Calculated properties

1. nickel cobalt sulfide in Fd-3m, No. 227, double counting: fixed, bands: r2scan, kelvin: 600: r²SCAN+DMFT at 600 K with a fixed double counting, paramagnetic paramagnet's gap by DMFT 0.0 eV, mass enhancement by DMFT 1.30, paramagnet's largest lasting local moment along one axis by DMFT 0.10 μB, largest instantaneous local moment along one axis by DMFT 1.28 μB [lab value: NiCo2S4 (spinel, Fd-3m): band gap = 0 eV (metallic, no gap)]
2. Mg3NiO4 in Pm-3m, u: 5.0, double counting: following, bands: r2scan, kelvin: 600: r²SCAN+DMFT at 600 K with U = 5 eV, paramagnetic paramagnet's gap by DMFT 3.0 eV, paramagnet's largest lasting local moment along one axis by DMFT 1.80 μB, largest instantaneous local moment along one axis by DMFT 1.85 μB
3. NbPtGe in Pnma: PBEsol+DMFT at 600 K with a fixed double counting, paramagnetic paramagnet's gap by DMFT 0.0 eV, mass enhancement by DMFT 1.11, electronic heat capacity coefficient γ by DMFT, per formula unit 4.7 mJ/(mol K²), instantaneous local moment by DMFT 1.757 μB, lasting local moment by DMFT 0.17 μB [lab value: band gap = 0 eV (metallic, no gap)]
4. Cu1 Ni3 O6 in Cmmm, No. 65, double counting: following, bands: pbesol, kelvin: 600: PBEsol+DMFT at 600 K with no U on the anions, paramagnetic paramagnet's gap by DMFT 0.0 eV, paramagnet's largest lasting local moment along one axis by DMFT 0.08 μB, largest instantaneous local moment along one axis by DMFT 1.24 μB
5. C2 Cr4 Ga1 Zn1 in P6$_{3}$/mmc, No. 194, double counting: fixed, bands: pbesol, kelvin: 600: PBEsol+DMFT at 600 K with a fixed double counting, paramagnetic paramagnet's gap by DMFT 0.0 eV, mass enhancement by DMFT 1.76, electronic heat capacity coefficient γ by DMFT, per formula unit 36.5 mJ/(mol K²), paramagnet's largest lasting local moment along one axis by DMFT 0.88 μB, largest instantaneous local moment along one axis by DMFT 2.18 μB
6. Ba1 Fe1 Ni1 P2 in I-4m2, No. 119, double counting: fixed, bands: pbesol, kelvin: 600: PBEsol+DMFT at 600 K with a fixed double counting, paramagnetic paramagnet's gap by DMFT 0.0 eV, mass enhancement by DMFT 1.86, electronic heat capacity coefficient γ by DMFT, per formula unit 22.6 mJ/(mol K²), paramagnet's largest lasting local moment along one axis by DMFT 0.91 μB, largest instantaneous local moment along one axis by DMFT 1.94 μB
7. Y6MnTe2 in P-62m, j: 0.95, double counting: fixed, bands: r2scan, kelvin: 600: r²SCAN+DMFT at 600 K with J = 0.95 eV and a fixed double counting, paramagnetic paramagnet's gap by DMFT 0.0 eV, paramagnet's largest lasting local moment along one axis by DMFT 2.69 μB, largest instantaneous local moment along one axis by DMFT 3.20 μB
8. Ni3 O9 Sr4 in P321, No. 150, double counting: following, kelvin: 600: r²SCAN+DMFT at 600 K, paramagnetic paramagnet's gap by DMFT 1.7 eV, paramagnet's largest lasting local moment along one axis by DMFT 1.90 μB, largest instantaneous local moment along one axis by DMFT 1.92 μB
9. Ti3Mn3GeSi2 in P-62m, double counting: fixed, bands: r2scan, kelvin: 600: r²SCAN+DMFT at 600 K with a fixed double counting, paramagnetic paramagnet's gap by DMFT 0.0 eV, mass enhancement by DMFT 1.28, electronic heat capacity coefficient γ by DMFT, per formula unit 8.5 mJ/(mol K²), paramagnet's largest lasting local moment along one axis by DMFT 0.14 μB, largest instantaneous local moment along one axis by DMFT 1.85 μB
10. Ca1 Ge2 Ir2 in I4/mmm, No. 139: r²SCAN+DMFT at 600 K with a fixed double counting, paramagnetic paramagnet's gap by DMFT 0.0 eV, mass enhancement by DMFT 1.04, electronic heat capacity coefficient γ by DMFT, per formula unit 2.8 mJ/(mol K²), largest instantaneous local moment along one axis by DMFT 1.24 μB, paramagnet's largest lasting local moment along one axis by DMFT 0.04 μB
11. Al1 B3 Fe10 in Fm-3m, No. 225: PBEsol+DMFT at 600 K with a fixed double counting, paramagnetic paramagnet's gap by DMFT 0.0 eV, mass enhancement by DMFT 2.85, electronic heat capacity coefficient γ by DMFT, per formula unit 292.5 mJ/(mol K²), largest instantaneous local moment along one axis by DMFT 2.17 μB, paramagnet's largest lasting local moment along one axis by DMFT 1.35 μB
12. cubic perovskite strontium chromite, double counting: following, bands: pbesol, kelvin: 600: PBEsol+DMFT at 600 K, paramagnetic paramagnet's gap by DMFT 0.0 eV, mass enhancement by DMFT 3.14, electronic heat capacity coefficient γ by DMFT, per formula unit 25.2 mJ/(mol K²), lasting local moment by DMFT 1.66 μB, instantaneous local moment by DMFT 2.26 μB
13. CoPdGe in Cmcm, double counting: fixed, bands: r2scan, kelvin: 600: r²SCAN+DMFT at 600 K with a fixed double counting, paramagnetic paramagnet's gap by DMFT 0.0 eV, paramagnet's largest lasting local moment along one axis by DMFT 0.64 μB, largest instantaneous local moment along one axis by DMFT 1.49 μB
14. Hf2MnIr in Fm-3m, double counting: fixed, bands: r2scan, kelvin: 600: r²SCAN+DMFT at 600 K with a fixed double counting, paramagnetic paramagnet's gap by DMFT 0.0 eV, mass enhancement by DMFT 1.08, electronic heat capacity coefficient γ by DMFT, per formula unit 1.6 mJ/(mol K²), lasting local moment by DMFT 0.06 μB, largest instantaneous local moment along one axis by DMFT 1.58 μB
15. Mn2Fe3 in C2/c: PBEsol+DMFT at 600 K with a fixed double counting, paramagnetic paramagnet's gap by DMFT 0.0 eV, largest instantaneous local moment along one axis by DMFT 3.47 μB, paramagnet's largest lasting local moment along one axis by DMFT 3.21 μB
16. Hg2 Ni2 O7 in Fd-3m, No. 227, double counting: following, bands: pbesol, kelvin: 600: PBEsol+DMFT at 600 K, paramagnetic paramagnet's gap by DMFT 0.0 eV, mass enhancement by DMFT 1.03, electronic heat capacity coefficient γ by DMFT, per formula unit 11.5 mJ/(mol K²), paramagnet's largest lasting local moment along one axis by DMFT 0.05 μB, largest instantaneous local moment along one axis by DMFT 1.24 μB